r²SCAN+rVV10 predicts that NaCdAlCl6 [#149] has a mean Bader charge on sodium atoms of 0.89 e, a mean Bader charge on cadmium atoms of 1.23 e, a mean Bader charge on aluminum atoms of 2.47 e and a mean Bader charge on chlorine atoms of -0.77 e.
PET-OMAD-S (machine-learned potential) predicts that ScMoO4F [C2/m] has a compression modulus of 28 GPa.
HSE06+D3 gives Na2CdGe2Se6 [#9] a cell volume per atom of 26.0 Å³ per atom. In the lab, it shows a volume of 27.11 Å³/atom (296 K, diffraction).
r2SCAN predicts that MgFeAs [#129] has a largest sphere-integrated spin magnetisation of 2.90 μB.
GW (G₀W₀@r²SCAN) predicts that La2CoFeO6 [R-3] has a calculated bandgap of 1.92 eV.
r²SCAN+rVV10 gives NaTl4Cl5 [C2/m] a cell volume per atom of 29.6 Å³ per atom.
r²SCAN+rVV10 gives K2CuBr3 [#62] a mean Bader charge on potassium atoms of 0.84 e, a mean Bader charge on copper atoms of 0.49 e and a mean Bader charge on bromine atoms of -0.72 e.
r2SCAN predicts that WMo3 [#10] has a Δ_SC of 0.036 meV, a London penetration depth λ_L of 29 nm, a superconducting coherence length of 3800 nm, an electronic heat capacity coefficient renormalised by electron-phonon coupling of 6.5 mJ/(K² mol of formula units), a Fermi-level density of states g(E_F) summed over spin of 0.50 per eV per atom and a ħΩ_p of 8.1 eV.
LDA predicts that ZnGaSnSb3 [#44] (remark: doubtful) has an electronic density of states near the Fermi level (within about 0.4 eV) of 0.121 states/eV per atom.
r2SCAN predicts that CaB2O4 (calcium metaborate) [#60] has a mean phonon frequency ⟨ω⟩ for Ca atoms of 206 1/cm, a mean phonon frequency ⟨ω⟩ for B atoms of 914 1/cm and a mean phonon frequency ⟨ω⟩ for O atoms of 525 1/cm.
r2SCAN gives HfCuSi [#62] a Hf 5d PDOS per atom integrated over occupied states of 3.3, an occupied Hf 5d band center relative to the Fermi level of -2.65 eV, a Cu 3d PDOS per atom integrated over occupied states of 9.6, an occupied Cu 3d band center relative to the Fermi level of -4.07 eV, a Si 3p PDOS per atom integrated over occupied states of 3.3 and an occupied Si 3p band center relative to the Fermi level of -3.71 eV.
r2SCAN gives Rb4HfO4 [P-1] a mean Bader charge on rubidium atoms of 0.82 e, a mean Bader charge on hafnium atoms of 2.42 e and a mean Bader charge on oxygen atoms of -1.43 e.